- K2Ni3Te4 (space group Fddd), temperature: 300: Boltzmann equation in PET-OMat, on a structure that the potential relaxed and DFT didn't fractional contribution of the wave-like channel to κph at T = 300 K from the BTE using a machine-learning potential (MLP) 16 %, 4ph share of the total scattering rate of heat-carrying phonons at 300 K (phonon BTE with an ML potential) 16 %, phonon mean free path at which the normalized cumulative κL reaches 0.5 (BTE with an MLFF, T = 300 K) 9.9 nm
- BaAg2S2 (space group I41/amd): r²SCAN theoretical density 5.17 g/cm^3, atomization energy per atom 3.81 eV per atom
- fluorite-type lutetium dihydride (space group Fm-3m, cubic): GGA-PBEsol theoretical density 9.615 g/cm^3, average nearest-neighbor distance ⟨dNN⟩ 2.149 Å, a-axis lattice constant 4.963 Å, mean distance d_avg of the 8 nearest atoms from the Lu site 2.149 Å; vs lab value: density 9.22 g/cm³ (fluorite), a = 5.033 Å (cubic fluorite-type, powder)
- cobalt monotelluride (CoTe) (space group P63/mmc, hexagonal), j: 0.2, double counting: fixed, kelvin: 600: PBEsol+DMFT at 600 K with J = 0.2 eV and a fixed double counting, paramagnetic DMFT spectral gap in the paramagnetic state 0.0 eV, m*/m_band (DMFT) 1.5, electronic specific heat coefficient γ per formula unit from dynamical mean-field theory 6.3 mJ/(mol K²), largest long-lived local moment of the paramagnet along a single axis from dynamical mean-field theory 0.2 μ_B, highest DMFT-calculated instantaneous local moment along the quantization axis 1.29 μ_B
- Rb2LiNbO4 (space group Cmc21), wavelength: 1064: at 1064 nm, r2SCAN carried to HSE06's gap by Miller's rule effective nonlinear coefficient d_eff at 1064 nm in the optimum phase-matching direction 0.18 pm/V, nonlinear optical figure of merit d²/n³ for phase matching at 1064 nm 0.01 pm²/V², Kurtz–Perry effective NLO coefficient dKP at a fundamental wavelength of 1064 nm 1.15 pm/V, max. d_SHG (all polarizations parallel, λ = 1064 nm) 1.84 pm/V
- rock-salt lithium hydride, uniaxial strain ∥ [111]: -1.6%: PBEsol+D3(BJ) lowest zone-center optical phonon frequency (negative if imaginary) 709.5 1/cm, average electronic part of the relative permittivity 4.907, orientationally averaged refractive index in the long-wavelength limit 2.215, double refraction (ne − no) 0.002; vs lab value: unstrained LiH (Fm-3m): electronic permittivity 3.6 (table mostly at 300 K), refractive index 1.9847 (at 589.2 nm, 298 K, prism refraction)
- Li2MoAgB4 (space group P-6m2, hexagonal): r²SCAN theoretical density 5.07 g/cm^3, energy above the convex hull of competing phases 13 meV/atom, atomization energy per atom 4.86 eV per atom, total density of states (TDOS) at EF 0.23 per eV per atom
- KCo2Te2 (space group Cmmm): r2SCAN+rVV10 theoretical density 5.57 g/cm^3, energy above the convex hull of competing phases 104 meV/atom, atomization energy per atom 3.54 eV per atom
- HfMoN (space group P3m1, trigonal): GGA-PBEsol lowest zone-center optical phonon frequency (negative if imaginary) 140.1 1/cm
- Ge2ON2 (space group Cmc21, orthorhombic): GGA-PBE theoretical density 4.40 g/cm^3, energy above the convex hull of competing phases -19 meV/atom, atomization energy per atom 4.73 eV per atom
- B1 lithium chloride: GGA-PBEsol (remark: without LO-TO splitting) highest optical phonon frequency at Γ 209 1/cm; vs lab value: LiCl (Fm-3m): highest zone-centre phonon 201 cm⁻¹ (film, far-infrared transmission)
- TlSbO3 (space group I213, cubic): HSE calculated energy band gap 3.27 eV